Calculated properties

Crystal & Symmetry & System & Functional & Result & experiment \\
\hline
tetragonal Nb2VSb & P42/mmc & - & r2SCAN & ⟨V_Bader⟩(Nb) 16.5 Å³; ⟨V_Bader⟩(V) 13.5 Å³; ⟨V_Bader⟩(Sb) 23.4 Å³ & - \\
orthorhombic C3H6KO7P & P212121 & - & r²SCAN+rVV10 & mean atomic volume 10.6 Å³/atom & volume 11.18 Å³/atom (297 K, diffraction) \\
tetragonal Mg5HfAg4 & P4/mmm & V_{Mg}^{×} defect (site 2 of 3), 40-atom cell & BEEF-vdW & density of states within about 0.4 eV of the Fermi energy 0.479 states/eV per atom & - \\
cubic dilithium oxide & Fm-3m & +2.4% uniaxial strain along [110], other dimensions held & HSE06 & theoretical band gap Eg 6.51 eV & unstrained Li2O (Fm-3m): band gap 8.0 eV (single crystal) \\
dolomite-type SrSn(BO3)2 & R-3 & - & r2SCAN & energy above the hull (EAH) 0.0 meV per atom; E_coh 6.07 eV/atom; density 4.51 g/cc; formation energy with SOC -2.621 eV/atom & - \\
monoclinic La2SiO4(CN2) & P21/c & - & r2SCAN & theoretical dE_g^dir/d ln V -3.59 eV; bulk modulus under hydrostatic loading 93.0 GPa & - \\
rhombohedral Pb3Sn2Se4Te & R3m & +4.5% shear strain between [0001] and [1-100] & HSE06 & theoretical minimum direct band gap 0.451 eV & - \\
V2MnRh9 & P4/mmm & - & r2SCAN & d(log moment)/d(log volume) 0.71; bulk modulus under hydrostatic loading 252 GPa & - \\